Simulation summary

Q: What does r²SCAN give for cubic Co$_3$MnSe$_4$ (P$\bar{4}$3m) (remark: may be too low, without LO-TO splitting)?
A: The highest lattice vibrational frequency is 277 cm⁻¹.

Task: estimate the r²SCAN result for tetragonal K$_3$FeO$_2$ (P4$_1$2$_1$2).
Answer: highest lattice vibrational frequency 745 cm⁻¹, highest zone-centre LO frequency 743 cm⁻¹, average phonon frequency 194 cm⁻¹, first-moment Debye temperature 371 K, largest frequency gap in the phonon band structure 432 cm⁻¹ and zero-point energy 36.0 meV/atom

Q: What does r2SCAN+U give for tetragonal Rb$_2$CoF$_4$ (I4/mmm)?
A: The highest lattice vibrational frequency is 480 cm⁻¹, the highest zone-centre LO frequency is 451 cm⁻¹, the average phonon frequency is 195 cm⁻¹, the first-moment Debye temperature is 373 K, the largest frequency gap in the phonon band structure is 0 cm⁻¹ and the zero-point energy is 36.2 meV/atom.

Task: estimate the r2SCAN+rVV10 result for tetragonal AgIn$_3$Te$_4$ (P$\bar{4}$m2) (remark: has imaginary modes; may be too low, without LO-TO splitting).
Answer: highest lattice vibrational frequency 189 cm⁻¹

Task: estimate the r²SCAN result for tetragonal BaPr$_2$In$_2$O$_7$ (P4$_2$/mnm).
Answer: highest lattice vibrational frequency 677 cm⁻¹, average phonon frequency 273 cm⁻¹, first-moment Debye temperature 524 K, largest frequency gap in the phonon band structure 0 cm⁻¹, zero-point energy 50.8 meV/atom and isochoric specific heat capacity (298 K) 0.332 J/g·K

Task: estimate the r²SCAN result for orthorhombic K$_3$AuSn$_4$ (Pmmn).
Answer: highest lattice vibrational frequency 182 cm⁻¹, average phonon frequency 91 cm⁻¹, first-moment Debye temperature 174 K, largest frequency gap in the phonon band structure 26 cm⁻¹, zero-point energy 16.9 meV/atom and isochoric specific heat capacity (298 K) 0.248 J/g·K

Task: estimate the r²SCAN result for C15 HfCr$_2$.
Answer: highest lattice vibrational frequency 332 cm⁻¹, average phonon frequency 181 cm⁻¹, first-moment Debye temperature 347 K, largest frequency gap in the phonon band structure 9 cm⁻¹, zero-point energy 33.6 meV/atom and isochoric specific heat capacity (298 K) 0.247 J/g·K

Q: What does r²SCAN give for tetragonal MgTiN$_2$ (I4$_1$/amd) (remark: has imaginary modes; may be too low, without LO-TO splitting)?
A: The highest lattice vibrational frequency is 712 cm⁻¹.

Q: What does r²SCAN give for tetragonal SmZn$_{12}$ (I4/mmm)?
A: The highest lattice vibrational frequency is 277 cm⁻¹, the average phonon frequency is 133 cm⁻¹, the first-moment Debye temperature is 256 K, the largest frequency gap in the phonon band structure is 0 cm⁻¹, the zero-point energy is 24.8 meV/atom and the isochoric specific heat capacity (298 K) is 0.334 J/g·K.

Q: What does r²SCAN give for hexagonal BaGe$_3$ (P6$_3$/mmc)?
A: The highest lattice vibrational frequency is 244 cm⁻¹, the average phonon frequency is 111 cm⁻¹, the first-moment Debye temperature is 214 K, the largest frequency gap in the phonon band structure is 50 cm⁻¹, the zero-point energy is 20.7 meV/atom and the isochoric specific heat capacity (298 K) is 0.273 J/g·K.
In experiments on it, the Debye temperature is 205 K (polycrystal, calorimetric, normal-state low-temperature heat capacity).

Task: estimate the r²SCAN result for monoclinic Sr$_2$Ga$_2$SiO$_7$ (P2$_1$).
Answer: highest lattice vibrational frequency 1034 cm⁻¹, highest zone-centre LO frequency 1032 cm⁻¹, average phonon frequency 384 cm⁻¹, first-moment Debye temperature 737 K, largest frequency gap in the phonon band structure 105 cm⁻¹ and zero-point energy 71.5 meV/atom

Task: estimate the r2SCAN+U result for Na2NiInF7 (Pnma).
Answer: highest lattice vibrational frequency 554 cm⁻¹, highest zone-centre LO frequency 548 cm⁻¹, average phonon frequency 254 cm⁻¹, first-moment Debye temperature 488 K, largest frequency gap in the phonon band structure 0 cm⁻¹ and zero-point energy 47.3 meV/atom

Q: What does r2SCAN+U give for monoclinic NiAu$_2$F$_8$ (P2$_1$/c)?
A: The highest lattice vibrational frequency is 648 cm⁻¹, the average phonon frequency is 283 cm⁻¹, the first-moment Debye temperature is 544 K, the largest frequency gap in the phonon band structure is 140 cm⁻¹, the zero-point energy is 52.7 meV/atom and the isochoric specific heat capacity (298 K) is 0.376 J/g·K.

Q: What does r2SCAN+U give for trigonal Ta$_2$MoO$_6$ (P$\bar{3}$1m) (remark: may be too low, without LO-TO splitting)?
A: The highest lattice vibrational frequency is 724 cm⁻¹.

Q: What does r²SCAN give for Ti10Ga6N (P-31m)?
A: The highest lattice vibrational frequency is 480 cm⁻¹, the average phonon frequency is 216 cm⁻¹, the first-moment Debye temperature is 415 K, the largest frequency gap in the phonon band structure is 109 cm⁻¹, the zero-point energy is 40.2 meV/atom and the isochoric specific heat capacity (298 K) is 0.421 J/g·K.

Task: estimate the r²SCAN result for monoclinic Pd$_5$B$_2$ (C2/c).
Answer: highest lattice vibrational frequency 545 cm⁻¹, average phonon frequency 217 cm⁻¹, first-moment Debye temperature 417 K, largest frequency gap in the phonon band structure 21 cm⁻¹, zero-point energy 40.4 meV/atom and isochoric specific heat capacity (298 K) 0.281 J/g·K

Q: What does r2SCAN+rVV10 give for CuCdCl4·4H2O (P-1)?
A: The highest lattice vibrational frequency is 3698 cm⁻¹, the highest zone-centre LO frequency is 3698 cm⁻¹, the average phonon frequency is 885 cm⁻¹, the first-moment Debye temperature is 1698 K, the largest frequency gap in the phonon band structure is 1439 cm⁻¹ and the zero-point energy is 164.6 meV/atom.

Q: What does r²SCAN give for CaTi(BO3)2 (R-3)?
A: The highest lattice vibrational frequency is 1398 cm⁻¹, the highest zone-centre LO frequency is 1398 cm⁻¹, the average phonon frequency is 529 cm⁻¹, the first-moment Debye temperature is 1015 K, the largest frequency gap in the phonon band structure is 221 cm⁻¹ and the zero-point energy is 98.4 meV/atom.

Q: What does r2SCAN+rVV10 give for KNbH2Cl8 (P-1)?
A: The highest lattice vibrational frequency is 2662 cm⁻¹ and the highest zone-centre LO frequency is 2662 cm⁻¹.

Q: What does r2SCAN+rVV10 give for rhombohedral Ac$_2$SiI$_2$ (R$\bar{3}$m)?
A: The highest lattice vibrational frequency is 275 cm⁻¹, the highest zone-centre LO frequency is 273 cm⁻¹, the average phonon frequency is 103 cm⁻¹, the first-moment Debye temperature is 198 K, the largest frequency gap in the phonon band structure is 51 cm⁻¹ and the zero-point energy is 19.2 meV/atom.

Task: estimate the r2SCAN+rVV10 result for orthorhombic inverse perovskite Sr$_3$SiO.
Answer: highest lattice vibrational frequency 374 cm⁻¹, average phonon frequency 168 cm⁻¹, first-moment Debye temperature 322 K, largest frequency gap in the phonon band structure 35 cm⁻¹, zero-point energy 31.3 meV/atom and isochoric specific heat capacity (298 K) 0.380 J/g·K

Task: estimate the r2SCAN+U result for Mn2ScInO6 (R3).
Answer: highest lattice vibrational frequency 619 cm⁻¹, highest zone-centre LO frequency 609 cm⁻¹, average phonon frequency 349 cm⁻¹, first-moment Debye temperature 670 K, largest frequency gap in the phonon band structure 7 cm⁻¹ and zero-point energy 64.9 meV/atom

Q: What does r²SCAN give for cubic In$_3$AlP$_4$ (P$\bar{4}$3m)?
A: The highest lattice vibrational frequency is 424 cm⁻¹, the highest zone-centre LO frequency is 418 cm⁻¹, the average phonon frequency is 230 cm⁻¹, the first-moment Debye temperature is 441 K, the largest frequency gap in the phonon band structure is 66 cm⁻¹ and the zero-point energy is 42.8 meV/atom.

Task: estimate the r²SCAN result for cubic ruthenium oxide (RuO$_2$) (Pa$\bar{3}$) (remark: may be too low, without LO-TO splitting).
Answer: highest lattice vibrational frequency 638 cm⁻¹

Task: estimate the r²SCAN result for cubic MgSc$_2$O$_4$ (Fd$\bar{3}$m).
Answer: highest lattice vibrational frequency 700 cm⁻¹, highest zone-centre LO frequency 700 cm⁻¹, average phonon frequency 379 cm⁻¹, first-moment Debye temperature 727 K, largest frequency gap in the phonon band structure 20 cm⁻¹ and zero-point energy 70.4 meV/atom

Q: What does r²SCAN give for monoclinic sodium tetrahydroxyzincate (Na$_2$Zn(OH)$_4$) (P2$_1$/c)?
A: The highest lattice vibrational frequency is 3755 cm⁻¹, the highest zone-centre LO frequency is 3755 cm⁻¹, the average phonon frequency is 787 cm⁻¹, the first-moment Debye temperature is 1510 K, the largest frequency gap in the phonon band structure is 2343 cm⁻¹ and the zero-point energy is 146.4 meV/atom.

Q: What does r2SCAN+U give for Fe2BP3O12 (P63/m)?
A: The highest lattice vibrational frequency is 1456 cm⁻¹, the highest zone-centre LO frequency is 1456 cm⁻¹, the average phonon frequency is 541 cm⁻¹, the first-moment Debye temperature is 1037 K, the largest frequency gap in the phonon band structure is 209 cm⁻¹ and the zero-point energy is 100.6 meV/atom.

Task: estimate the r²SCAN result for cubic Gd$_3$Cu$_3$Sb$_4$ (I$\bar{4}$3d) (remark: may be too low, without LO-TO splitting).
Answer: highest lattice vibrational frequency 199 cm⁻¹

Task: estimate the r2SCAN+rVV10 result for orthorhombic SnBrCl (Pnma).
Answer: highest lattice vibrational frequency 248 cm⁻¹, highest zone-centre LO frequency 248 cm⁻¹, average phonon frequency 107 cm⁻¹, first-moment Debye temperature 205 K, largest frequency gap in the phonon band structure 9 cm⁻¹ and zero-point energy 19.9 meV/atom

Q: What does r²SCAN give for tetragonal Ag$_2$BeGeSe$_4$ (I$\bar{4}$)?
A: The highest lattice vibrational frequency is 482 cm⁻¹, the highest zone-centre LO frequency is 480 cm⁻¹, the average phonon frequency is 173 cm⁻¹, the first-moment Debye temperature is 332 K, the largest frequency gap in the phonon band structure is 145 cm⁻¹ and the zero-point energy is 32.1 meV/atom.

Q: What does r²SCAN give for triclinic CuIrF$_6$ (P$\bar{1}$) (remark: may be too low, without LO-TO splitting)?
A: The highest lattice vibrational frequency is 601 cm⁻¹.

Task: estimate the r2SCAN+rVV10 result for orthorhombic Cs$_5$Nb$_2$S$_4$Cl$_9$ (Immm).
Answer: highest lattice vibrational frequency 601 cm⁻¹, average phonon frequency 164 cm⁻¹, first-moment Debye temperature 315 K, largest frequency gap in the phonon band structure 231 cm⁻¹, zero-point energy 30.6 meV/atom and isochoric specific heat capacity (298 K) 0.358 J/g·K